Compound	Space group	Case	measured	Method	Remark	Result
Sr4SiSe2	C2/m	spin polarization neglected	-	DFT (r2SCAN)	-	formation energy from the elements -1.45 eV per atom
Ti4NiAg	P4/mmm	-	-	DFT (r2SCAN)	-	logarithmic volume derivative of the magnetic moment 9.68; bulk modulus B 131 GPa
Ti4NbCN4	R-3m	P-for-N substitution (PN) (next to 6 Ti), 8.33% P substitution	-	rev-vdW-DF2	-	DOS near EF (about ±0.4 eV) 0.404 states/eV per atom
CaLu2O4	Fd-3m	neutral O vacancy (VO), 28-atom host supercell, chemical potentials taken from the elemental phases	-	DFT (r2SCAN)	-	formation energy 6.96 eV
ScCuS2	R-3m	-	-	hybrid DFT (HSE06)	-	me* 0.70 m₀
Zr4NiGa	P4/mcc	(101) surface, thickness t = 8.2 Å	-	r²SCAN+rVV10	-	DOS near EF (about ±0.2 eV) 1.030 states/eV per atom
Ti3V2Hf3	Immm	at 12 GPa	-	mBEEF	-	DOS near EF (about ±0.2 eV) 1.591 states/eV per atom
NiPt8Al2	C2/m	-	-	DFT (r2SCAN)	-	elastic modulus c44 102 GPa; elastic modulus c55 50.3 GPa; elastic modulus c66 94.5 GPa; elastic modulus c15 -16.3 GPa; elastic modulus c25 5.8 GPa; elastic modulus c35 15.5 GPa
BiNi2BP2O10	P2_1/m	-	-	r²SCAN+U	-	shortest B–O bond length 1.47 Å; shortest P–O bond length 1.52 Å; shortest Ni–O bond length 2.03 Å; shortest Bi–O bond length 2.14 Å
Mg2Cd3S5	R-3m	-	-	DFT (PBEsol)	-	wavenumber of the lowest-lying optical phonon at the Brillouin zone centre (negative if imaginary) 52.52 cm-1; mean high-frequency relative permittivity 7.550; polarization-averaged long-wavelength refractive index 2.748
La0.5Y0.5ScO3–LaGaO3 heterointerface grown on LaGaO3(001)	-	-	-	a dielectric-dependent hybrid + spin-orbit coupling	-	VBO (La0.5Y0.5ScO3 − LaGaO3) 0.117 eV; theoretical band gap of La0.5Y0.5ScO3 6.369 eV; theoretical band gap of LaGaO3 5.822 eV
RbAu3Si	R3m	+1% (11-20) biaxial strain	-	N12	-	ΔE vs. the undeformed cell 1.168 meV atom⁻¹; mean in-plane stress σ∥ (positive = tensile) 0.846 GPa
barringerite (diiron phosphide)	-	-	bulk modulus = 165 GPa (powder)	DFT (r2SCAN)	-	compression modulus 226 GPa
MgF2	P-6m2	-	MgF2 (P42/mnm): volume = 10.87 Å³/atom (diffraction)	DFT (r2SCAN)	-	average volume per atom 12.9 Å³ per atom
Mn2C	Pnnm	-	-	DFT (r2SCAN)	-	Im ε_inter at ħω = 0.5 eV 20; Im ε_inter at ħω = 0.75 eV 16; Im ε_inter at ħω = 1 eV 17; Im ε_inter at ħω = 1.25 eV 19; Im ε_inter at ħω = 1.5 eV 21; Im ε_inter at ħω = 2 eV 18
Ti5IrGa2	I4/mmm	-	-	DFT (r2SCAN)	-	ρλ figure of merit along the worst transport axis 25.7 ×10⁻¹⁶ Ω m²
MgNiPt2O6	Cmmm	calculated at 300 K	-	r²SCAN+U	-	force from third-order IFCs as % of that from second-order IFCs at classical thermal displacements 12; 4ph percentage of the scattering rate of heat-carrying modes 10; percent of lattice heat conduction due to interband phonon tunneling 1
B2 rubidium bromide	-	-	RbBr (NaCl structure, Fm-3m): band gap = 7.2 eV	r²SCAN+rVV10	-	theoretical E_gap 4.89 eV
CsAg2ScP2O8	P-3m1	lattice parameters set to CsK2ScP2O8 values	-	DFT (PBEsol)	without LO-TO splitting	ω_max(Γ) 1068 cm-1
Co3AgCu3	R3m	(11-20) surface, 6.4 Å film	-	DFT-LDA	doubtful: it includes the strain energy of another functional's geometry	specific surface energy 2.41 J m-2
BaRhIrSb2	I-4m2	-	-	r²SCAN+rVV10	-	L* value 71; colour parameter a* 4; color parameter b* 5; chroma in the CIE L*a*b* colour space 6
C14H10Cl2Fe2O4Si	C2/c	-	-	r²SCAN+rVV10 shifted to the HSE06 gap	-	n (λ = 589 nm, E at 45° to a) 1.83; n (E ∥ b, λ = 589 nm) 1.92; principal refractive index at 589 nm (axis inclined 14° to c) 1.97
Hf2Ti2CN3	Pmm2	-	-	hybrid DFT (HSE06)	-	theoretical E_gap 0.00 eV
MgZrPtAg	F-43m	-	-	DFT (r2SCAN)	-	DOS at EF with SOC 0.62 per eV per atom
MnVF6	P-1	-	-	r²SCAN+U	-	valence-band separation Ev1 − Ev2 within the VBM spin channel 0.04 eV
Ag4P2S7	C2/c	self-trapped hole (STH)	-	DFT (r2SCAN)	no self-trapped carrier was found	polaron stabilization energy 0.00 eV
HfTiPt2	Amm2	-	-	DFT (r2SCAN)	-	unscreened plasma energy of the conduction electrons 3.50 eV; lowest bare plasma energy over all polarisations 2.71 eV; lowest volume plasmon energy Ep 13.14 eV; −Re(ε)/Im(ε) at a wavelength of 633 nm 0.06; solar absorptance of an opaque sample 43 %; visible transmittance T_vis at a film thickness of 10 nm 24 %
Na4BaCl6	Cmcm	calculated at 300 K	-	r²SCAN+rVV10	-	κL 1.2 W m-1 K-1; lattice thermal conductivity κ_pure of isotopically pure material 1.2 W m-1 K-1; lattice contribution to the thermal conductivity with 100 nm grains 1.1 W m-1 K-1; lattice component of thermal diffusivity 0.73 mm²/s; constant-volume heat capacity 1.65 MJ/(m³ K); heat-capacity-weighted anharmonic phonon linewidth as a percentage of frequency 4.6
AuIrSe4	P2/m	recoil-free γ-ray resonance absorption by iridium-193	-	DFT (r2SCAN)	-	Ir Mössbauer shift δ (w.r.t. Ir metal) -0.73 mm/s
CaAuGe	Pnma	-	-	DFT (r2SCAN)	-	compression modulus 76 GPa
CaCuAl6	P4/mmm	-	-	hybrid DFT (HSE06)	-	wavenumber of the lowest-lying optical phonon at the Brillouin zone centre (negative if imaginary) 98.72 cm-1
I-42d ZnSiAs2(101) on I-42d AgAlS2(101)	-	-	-	r²SCAN+rVV10	this method missed its lab check	VBO (ZnSiAs2 − AgAlS2) 0.69 eV; CBO (ZnSiAs2 − AgAlS2) -0.50 eV